{"formula": "Ba2Pd5Sn4", "sg": "Fmmm", "xc": "r2SCAN", "L* (CIELAB colour)": 73, "CIE 1976 a* coordinate": 1, "CIE 1976 b* coordinate": 7, "C*_ab": 7}
{"formula": "TcH6F12", "sg": "R-3", "xc": "r²SCAN+rVV10 shifted to the HSE06 gap", "ordinary refractive index at 589 nm": 1.56, "real part of the refractive index for E ∥ c at 589 nm": 1.53}
{"formula": "VCu3", "sg": "Pm-3m", "xc": "PBEsol", "volume per atom [Å3/atom]": 12.3}
{"formula": "Ir2Co2SiGe", "sg": "P4mm", "case": "superlattice with a 1 + 1 repeat", "xc": "r2SCAN", "ρ [g/cc]": 12.97, "average nearest-neighbour interatomic distance [Å]": 2.355, "lattice constant a [Å]": 3.603, "lattice parameter c [Å]": 5.948, "average bond length from Si to its 9 closest atoms [Å]": 2.447, "average bond length from Ge to its 9 closest atoms [Å]": 2.492}
{"formula": "Al2Ga2P2BiSb", "sg": "Pmm2", "xc": "r2SCAN", "remark": "without LO-TO splitting", "highest optical phonon frequency at Γ [cm^-1]": 390}
{"formula": "RbTl2GeS3", "sg": "C2/m", "xc": "GW (G0W0@r²SCAN)", "calculated VBM–CBM gap [eV]": 2.73}
{"formula": "CaOBr", "sg": "C2/m", "xc": "rSCAN", "calculated VBM–CBM gap [eV]": 3.60}
{"formula": "MgInGaF6", "sg": "P312", "case": "(11-20) slab, outermost layer F, subsurface F and F, from the bulk band edges", "xc": "HSE06", "E_vac − E_CBM [eV]": 2.14}
{"formula": "Ag4TiSe4", "sg": "I-42m", "xc": "r²SCAN+rVV10", "mean Bader charge on silver atoms [e]": 0.32, "mean Bader charge on titanium atoms [e]": 1.61, "mean Bader charge on selenium atoms [e]": -0.72}
{"formula": "LiAl", "sg": "Pm-3m", "xc": "r2SCAN", "K_0 [GPa]": 45}
{"formula": "NbV4W5", "sg": "P4/mmm", "xc": "r2SCAN", "R at λ = 450 nm [%]": 55, "R at λ = 550 nm [%]": 56, "R at λ = 633 nm [%]": 58, "R at λ = 650 nm [%]": 58}
{"formula": "In4ICl3", "sg": "Cmmm", "xc": "r²SCAN+rVV10", "calculated lowest direct bandgap [eV]": 0.98, "calculated E_gap with SO coupling [eV]": 0.93}
{"formula": "Li3GeSb3Te7", "sg": "R3m", "xc": "r2SCAN", "ρ [g/cc]": 5.63, "energy above the convex hull of competing phases [meV/atom]": 36, "cohesive energy (E_coh) [eV/atom]": 2.72}
{"formula": "Ba2SrF6", "sg": "Immm", "case": "conduction electrons", "xc": "HSE06 with spin–orbit coupling", "maximum PF/τ at 900 K with a Seebeck coefficient of at least 100 μV/K in magnitude [×10¹⁰ W/(m K² s)]": 15}
{"formula": "Hf6Sn2P", "sg": "P-62m", "xc": "r2SCAN", "R at λ = 450 nm [%]": 46, "R at λ = 550 nm [%]": 60, "R at λ = 633 nm [%]": 53, "R at λ = 650 nm [%]": 54}
{"formula": "post-perovskite MgSiO3", "xc": "r2SCAN", "modulus of rigidity [GPa]": 130, "modulus of elasticity in tension [GPa]": 326, "Poisson's ratio σ": 0.26, "ρ [g/cc]": 4.10, "bulk modulus B [GPa]": 223, "elastic anisotropy index Aᵁ": 1.3, "observed": "bulk modulus = 248 GPa (post-perovskite, zero-pressure value from equation-of-state fit to high-pressure data, laser-heated diamond anvil cell); MgSiO3 (bridgmanite, Pnma): shear modulus = 184.2 GPa; MgSiO3 (enstatite, Pbca): density = 3.209 g/cm³ (298 K, given as specific gravity); MgSiO3 (orthorhombic): Poisson's ratio = 0.216 (single crystal, 298 K, Hill average from single-crystal elastic constants, Brillouin scattering); MgSiO3 (phase not stated): Young's modulus = 90 GPa (ceramic)"}
{"formula": "Y2Pd3Al", "sg": "P63/mmc", "xc": "r2SCAN", "Y 4d partial density of states at the Fermi level per eV per Y atom": 0.71, "Pd 4d partial density of states at the Fermi level per eV per Pd atom": 0.24, "Al 3p partial density of states at the Fermi level per eV per Al atom": 0.87}
{"formula": "Sc3Ni4Sn2Si2", "sg": "Immm", "xc": "r2SCAN", "elastic stiffness C44 [GPa]": 69.5, "elastic stiffness C55 [GPa]": 67.7, "elastic stiffness C66 [GPa]": 95.7}
{"formula": "CoF2·2H2O", "sg": "P-1", "xc": "r²SCAN+U+rVV10", "hull distance [meV/atom]": 8, "ρ [g/cc]": 3.03}
{"formula": "Sc10RuAl3", "sg": "P63/mmc", "xc": "r2SCAN", "mean Bader charge on scandium atoms [e]": 0.98, "mean Bader charge on ruthenium atoms [e]": -3.52, "mean Bader charge on aluminum atoms [e]": -2.09}
{"formula": "BaIrAgIn2", "sg": "P4/mmm", "xc": "r2SCAN", "imaginary part of the interband dielectric function at 0.5 eV": 5.1, "imaginary part of the interband dielectric function at 0.75 eV": 2.6, "imaginary part of the interband dielectric function at 1 eV": 3.3, "imaginary part of the interband dielectric function at 1.25 eV": 7.2, "imaginary part of the interband dielectric function at 1.5 eV": 9.3, "imaginary part of the interband dielectric function at 2 eV": 12}
{"formula": "rock-salt GaTe", "sg": "Fm-3m", "case": "at 4 GPa", "xc": "LDA", "volume per atom [Å3/atom]": 22.8, "observed": "GaTe (C2/m) at ambient pressure: volume = 29.94 Å³/atom (diffraction)"}
{"formula": "As2S2Se", "sg": "R-3m", "xc": "r²SCAN+D3(BJ)", "minimum optical phonon frequency ω_min at the Γ point (imaginary modes negative) [cm^-1]": -83.35}
{"formula": "CaLa2SnO6", "sg": "P21/c", "xc": "r²SCAN+rVV10", "ρ [g/cc]": 6.23, "energy above the convex hull of competing phases [meV/atom]": -12, "cohesive energy (E_coh) [eV/atom]": 6.31}